With rVV10, we obtain for Sc2SeTe2 (R-3m) (+1.5% shear strain between [1-100] and [11-20]) a lowest ω_opt(Γ) (< 0 if imaginary) of 50.29 cm-1.
Calculations on silver aluminum selenide (AgAlSe2) (P42/m) with r²SCAN+rVV10 yield a calculated E_gap of 2.7 eV. Experimentally, AgAlSe2 (I-42d) has a band gap of 2.55 eV.
Calculations on the O_S defect in gallium sulfide (Ga2S3) (Imm2) (2a site (0, 0, 0.24), most favorable growth conditions for the defect) with r²SCAN with HSE06 band edges yield a defect formation energy at the valence band maximum (q = +1) of 0.30 eV, a defect formation energy at the valence band maximum (q = 0) of 0.49 eV, a defect formation energy at the valence band maximum (q = -1) of 3.44 eV and a defect formation energy at the valence band maximum (q = -2) of 5.60 eV.
With HSE06, we obtain for gallium aluminum arsenide (Ga2AlAs3) (I-4m2) a ΔE_f of -0.5 eV atom⁻¹.
With EAM (force field), we obtain for Ni8CuAu3 (P-6m2) an atomic volume of 13 Å³ per atom.
Calculations on calcium zirconium nitride (Ca4ZrN4) (P-1) with r2SCAN yield a B_0 of 93 GPa.
With r²SCAN+U, we obtain for silver manganese plutonium oxide (AgMnPuO6) (P-31c) a spin splitting between the valence band edges of 0.45 eV and an opposite-spin CBM relative to the overall CBM of 0.55 eV.
Calculations on RbGa3(SeO3)2F6 (P63mc) (300 K) with r2SCAN yield an a-axis lattice thermal conductivity of 1.6 W/m-K, a LTC along the b-axis of 1.6 W/m-K and a lattice thermal conductivity κ_l in the c direction of 0.80 W/m-K.
With r2SCAN, we obtain for the Mg-Mn-Rh compound MgMn3Rh4 (Pmmm) an electric field gradient V_zz at Mg of -0.08 ×10²¹ V/m², an electric field gradient asymmetry η at the magnesium nucleus of 0.18, a Mg quadrupolar coupling constant C_Q (absolute value) of 0.365 MHz and a highest NQR transition frequency for Mg of 0.109 MHz.
Calculations on the Pt-Co-Ag-Cu compound PtCo3Ag3Cu (P-4m2) with LDA (remark: doubtful: it includes the strain energy of another functional's geometry) yield a ΔE_f of 0.3 eV atom⁻¹.
Calculations on the (010) surface of SrPt2SnAs (P21/m) (8.9 Å film) with WC+SOC yield an E_vac − E_F of 3.9 eV.
With r2SCAN, we obtain for Y3As2Se (Immm) an electronic density of states at the Fermi level N(E_F) of 0.26 per eV per atom.
With PET-OMat-S+D3(BJ) (machine-learned potential), we obtain for a 2D slab of Bi2Sb2S3Te3 (Pm) (1 layer thick) a cleavage energy E_cl of 0.3 J m-2.
With HSE06, we obtain for PbSb2O6-type SrSb2O6 (P-31m) an optical dielectric constant of 3.14, a refractive index n of 1.77, a n_max − n_min of 0.164, a below-bandgap Fresnel reflectance of 0.078 and an electronic polarizability of 13.0 Å³ per formula unit.
Calculations on the Ca-Au compound CaAu5 (F-43m) (keeping the SrAu5 lattice) with r2SCAN yield a calculated E_gap of 0.0 eV. In experiments on unstrained CaAu5 (AuBe5 type, F-43m), the band gap is 0 eV (a metal, no gap).
Calculations on TaPd3 (Fmmm) with PBEsol yield a density of states N(E) averaged over approximately E_F ± 0.4 eV of 0.389 states/eV per atom.
With HISS, we obtain for hexagonal C40 TiSi2 (remark: without LO-TO splitting) a highest optical phonon frequency at Γ of 411 cm-1.
With r²SCAN+rVV10 with HSE06 band edges, we obtain for the V_As defect in Ga5As3Se3 (Pmm2) (Wyckoff position 2g (0, 0.17, 0.76)) (remark: further charges may be stable) an emission linewidth at 300 K for electron capture by the +1 charge state of 0.37 eV.
With r2SCAN, we obtain for potassium lithium palladium chloride (KLiPdCl6) (P312) (under biaxial strain of -2.4% in the (11-20) plane) a lowest ω_opt(Γ) (< 0 if imaginary) of 43.88 cm-1, a ⟨ε_∞⟩ of 3.391 and a long-wavelength refractive index n_∞ averaged over polarisation directions of 1.842.
With r2SCAN, we obtain for beta-Er2Si2O7 an ε(0) of 8.
With r²SCAN with spin–orbit coupling, we obtain for the Co-Ni-Pd compound Co2Ni3Pd (R-3m) a nickel orbital moment m_orb for S ∥ c of 0.052 μB and an orbital moment of Ni for a-axis magnetisation of 0.048 μB.
Calculations on tungsten arsenide (WAs2) (C2/m) with MS-B86bl yield an atomic volume of 17 Å³ per atom.
Calculations on MgGa2SnN4 (I-42m) with r²SCAN shifted to the HSE06 gap yield a n(0) of 2.29, an optical dielectric constant of 5.26, a refractive index at 589 nm of 2.44, a long-wavelength birefringence of 0.010, a refractive-index anisotropy at 589 nm of 0.006 and a photon energy hν at the 1 per micron onset of direct absorption of 2.43 eV.
Calculations on Tl2LaP2S7 (C2/m) with r²SCAN+rVV10 yield an E_above_hull of 0.0 meV atom⁻¹, a cohesive energy per atom of 4.06 eV atom⁻¹, a ρ of 4.59 g/cm³ and a heat of formation with spin-orbit effects included of -0.901 eV atom⁻¹.
Calculations on the Ni-Rh-Ga compound NiRh5Ga6 (C2/m) with r2SCAN yield a resistivity–mean free path product along the worst axis of 21.7 ×10⁻¹⁶ Ω m².
Calculations on rhombohedral Bi2Se3 (R-3m) with vdW-DF3-opt2, Reuss's bound, as under hydrostatic pressure yield a B_0 of 36 GPa. When it is measured, the bulk modulus is 32.9 GPa (powder, equation-of-state fit).
Calculations on barium plutonium titanium oxide (BaPuTi2O6) (Pmmm) with r²SCAN+U yield a saturation magnetic polarisation J_s of 0.56 T and an electron spin polarisation at ε_F of 100 %.
Calculations on K2Pt(CO3)2 (C2/m) with HSE06 yield a calculated E_gap of 3.2 eV.
Calculations on SrRh(BO3)2 (R-3) with r2SCAN yield a magnetic moment per atom of 0.1 μB/atom.
With r2SCAN, we obtain for the S_O–N_i complex in m-HfO2 (remark: S_O–N_i(+5) can rearrange into a lower defect; S_O–N_i(+5) may not be converged; S_O–N_i can rearrange into a lower defect; N_i can rearrange into a lower defect; a level of S_O–N_i may be missing) a binding energy of the complex (S_O•• + N_i••• -> (S_O-N_i)•••••, isolated defects minus complex) of 0.13 eV.
With r²SCAN+rVV10, we obtain for gold vanadium selenide (AuV2Se4) (Cm) (remark: the magnetic order is undecided) a maximum local magnetic moment of 1.16 μB, a saturation magnetic polarisation J_s of 0.00 T and an unsigned degree of spin polarisation at E_F of 0.00 %.
Calculations on the N_S defect in AcSF (P4/nmm) with r²SCAN with HSE06 band edges (remark: further charges may be stable) yield a 0–0 transition energy for hole capture starting from charge state -1 of 1.60 eV, a structural relaxation energy after a defect of charge -1 captures a hole of 0.94 eV, a mean energy of the phonons coupled to hole capture by a centre of charge -1 of 23 meV, a lower-bound Huang-Rhys factor for capture of a hole by the defect with charge -1 of 40.7, a classical hole capture barrier (q = -1) of 0.12 eV and an emission peak energy for radiative hole capture in charge state -1 of 0.66 eV.